DFT results

## P$_5$S (Imm2, #44), temperature: 300
Boltzmann equation in r2SCAN results
r2SCAN BTE lattice thermal conductivity at 300 K, averaged over x, y and z: 8.00 W/(m K)

## SrAlO$_4$B (Pccn, #56), temperature: 300
Boltzmann equation in r2SCAN results
r2SCAN BTE lattice thermal conductivity at 300 K, averaged over x, y and z: 2.47 W/(m K)
lowest directional κ$_L$ at 300 K (r2SCAN): 1.38 W/(m K)
maximum-to-minimum directional phonon thermal conductivity ratio at 300 K from the r²SCAN functional: 2.5
mean phonon Γ/ω (r2SCAN, 300 K): 2.8 %
wave-like tunneling fraction of the lattice thermal conductivity at 300 K from the Boltzmann transport equation with r2SCAN: 18 %

## VMgLiO$_4$ (Cmcm, #63), temperature: 300
Boltzmann equation in r2SCAN results
r2SCAN BTE lattice thermal conductivity at 300 K, averaged over x, y and z: 8.37 W/(m K)
lowest directional κ$_L$ at 300 K (r2SCAN): 8.01 W/(m K)
maximum-to-minimum directional phonon thermal conductivity ratio at 300 K from the r²SCAN functional: 1.1
mean phonon Γ/ω (r2SCAN, 300 K): 3.4 %
wave-like tunneling fraction of the lattice thermal conductivity at 300 K from the Boltzmann transport equation with r2SCAN: 6 %

## lanthanum oxytelluride (I4/mmm, #139), temperature: 300
Boltzmann equation in r2SCAN results
r2SCAN BTE lattice thermal conductivity at 300 K, averaged over x, y and z: 7.93 W/(m K)
wave-like tunneling fraction of the lattice thermal conductivity at 300 K from the Boltzmann transport equation with r2SCAN: 1 %

## Nb$_2$MgO$_4$ (Imm2, #44), temperature: 300
Boltzmann equation in r2SCAN results
r2SCAN BTE lattice thermal conductivity at 300 K, averaged over x, y and z: 25.97 W/(m K)

## yttrium(III) fluoride (Cmcm, #63), temperature: 300
Boltzmann equation in r2SCAN results
r2SCAN BTE lattice thermal conductivity at 300 K, averaged over x, y and z: 6.11 W/(m K)

## CeBaN$_2$ (P6$_3$/mmc, #194)
Boltzmann equation in r2SCAN results
r2SCAN BTE lattice thermal conductivity at 300 K, averaged over x, y and z: 2.98 W/(m K)

## NbTaS$_2$Cl$_2$ (P3m1, #156), temperature: 300
Boltzmann equation in r2SCAN+rVV10 results
r2SCAN BTE lattice thermal conductivity at 300 K, averaged over x, y and z: 46.31 W/(m K)
lowest directional κ$_L$ at 300 K (r2SCAN, phonon BTE): 1.78 W/(m K)
wave-like tunneling fraction of the lattice thermal conductivity at 300 K from the Boltzmann transport equation with r2SCAN: 0.0 %

## monazite-type bismuth orthophosphate, temperature: 300
Boltzmann equation in r2SCAN results
r2SCAN BTE lattice thermal conductivity at 300 K, averaged over x, y and z: 1.46 W/(m K)
lowest directional κ$_L$ at 300 K (r2SCAN, phonon BTE): 1.25 W/(m K)
κ$_L$ anisotropy (max/min) at 300 K from the r²SCAN phonon BTE: 1.42
⟨Γ/ω⟩ (phonon BTE, r2SCAN, 300 K): 4.1 %
wave-like tunneling fraction of the lattice thermal conductivity at 300 K from the Boltzmann transport equation with r2SCAN: 28 %

## Th$_2$SrN$_2$F$_4$ (I4/mmm, #139), temperature: 300
Boltzmann equation in r2SCAN+rVV10 results
r2SCAN BTE lattice thermal conductivity at 300 K, averaged over x, y and z: 7.62 W/(m K)

## AgAuGa2Te4 (I-4), temperature: 300
Boltzmann equation in r2SCAN results
r2SCAN BTE lattice thermal conductivity at 300 K, averaged over x, y and z: 0.47 W/(m K)
lowest directional κ$_L$ at 300 K (r2SCAN, phonon BTE): 0.41 W/(m K)
κ$_L$ anisotropy (max/min) at 300 K from the r²SCAN phonon BTE: 1.23

## CdCrO4 (Cmcm), temperature: 300
Boltzmann equation in r2SCAN results
r2SCAN BTE lattice thermal conductivity at 300 K, averaged over x, y and z: 3.76 W/(m K)

## niobium(IV) oxide (P2$_1$/c, #14), temperature: 300
Boltzmann equation in r2SCAN results
r2SCAN BTE lattice thermal conductivity at 300 K, averaged over x, y and z: 9.18 W/(m K)
observed: NbO2 (I41/a): thermal conductivity = 3 W/(m K) (film, 68 nm, in the basal plane, 295 K, time-domain thermoreflectance)

## lithium monouranate (C2/m, #12), temperature: 300
Boltzmann equation in r2SCAN results
r2SCAN BTE lattice thermal conductivity at 300 K, averaged over x, y and z: 13.06 W/(m K)
wave-like tunneling fraction of the lattice thermal conductivity at 300 K from the Boltzmann transport equation with r2SCAN: 2 %

## NbMg$_2$BO$_6$ (Pnma, #62), temperature: 300, grain: 20
Boltzmann equation in r2SCAN results
r2SCAN BTE lattice thermal conductivity at 300 K, averaged over x, y and z: 7.83 W/(m K)
lowest directional κ$_L$ at 300 K (r2SCAN, phonon BTE): 7.15 W/(m K)
κ$_L$ anisotropy (max/min) at 300 K from the r²SCAN phonon BTE: 1.23
⟨Γ/ω⟩ (phonon BTE, r2SCAN, 300 K): 1.3 %
wave-like tunneling fraction of the lattice thermal conductivity at 300 K from the Boltzmann transport equation with r2SCAN: 7 %
r2SCAN κ$_{ph}$ at 300 K for a crystallite size of 20 nm: 3.3 W/(m K)

## PtKSbO$_4$ (Pnma, #62), temperature: 300
Boltzmann equation in r2SCAN results
r2SCAN BTE lattice thermal conductivity at 300 K, averaged over x, y and z: 6.86 W/(m K)
lowest directional κ$_L$ at 300 K (r2SCAN): 0.85 W/(m K)
maximum-to-minimum directional phonon thermal conductivity ratio at 300 K from the r²SCAN functional: 17.3
mean phonon Γ/ω (r2SCAN, 300 K): 1.6 %
wave-like tunneling fraction of the lattice thermal conductivity at 300 K from the Boltzmann transport equation with r2SCAN: 4 %